monoclinic Ga2S3 in Cc was studied in vdW-DF3-opt2, where its ΔEf equals -0.7 eV per atom. As measured, it has a formation enthalpy of -516.3 kJ/mol (298 K).
Tl2MnTi2Se6 in C2/m was studied in r²SCAN+rVV10, where its ΔEf equals -1.0 eV per atom.
Within r²SCAN+rVV10, USn2S5 in C2/c is found to have a ΔEf of -0.8 eV per atom.
Ga7Nb8BO32 in Cm was studied in r²SCANh, where its ΔEf equals -2.6 eV per atom.
TmPt3 in Pm-3m was studied in LAK, where its ΔEf equals -1.1 eV per atom. In the lab, it shows a formation enthalpy of -364.4 kJ/mol, or -0.9442 eV/atom (powder, direct synthesis calorimetry).
Pt3H2 in R-3c was studied in DFT-r2SCAN, where its ΔEf equals 0.1 eV per atom.
Within DFT (LDA), BaSr3Au4Pb4 in C2/m (remark: doubtful: it relaxed to a cell whose proportions differ from the given one's by over 8%) is found to have a ΔEf of -0.6 eV per atom.
Pt5Zn2Ga in Pbam was studied in DFT-r2SCAN, where its ΔEf equals -0.6 eV per atom.
Within DFT-r2SCAN, Er2Fe6Co6P7 in P-6 is found to have a ΔEf of -0.7 eV per atom.
Within PET-MAD-S 1.6 (machine-learned potential), PbCl2F in I4/mmm is found to have a ΔEf of -1.4 eV per atom.
Within PET-OMat-S (machine-learned potential), Ag3Sn4 in P-3m1 is found to have a ΔEf of 0.1 eV per atom.
Co2CuGe2 in Pmma was studied in DFT-r2SCAN, where its ΔEf equals -0.1 eV per atom.
Within DFT-PBEsol, Au2LiSb in P4/mmm is found to have a ΔEf of -0.3 eV per atom.
TiGa2Sn2 in P2 was studied in DFT-r2SCAN, where its ΔEf equals -0.2 eV per atom.
Within DFT-r2SCAN, CeHf3O8 in P-1 is found to have a ΔEf of -3.7 eV per atom.
Within r²SCAN+rVV10, Ag5Te3 in I4/mcm is found to have a ΔEf of 0.0 eV per atom.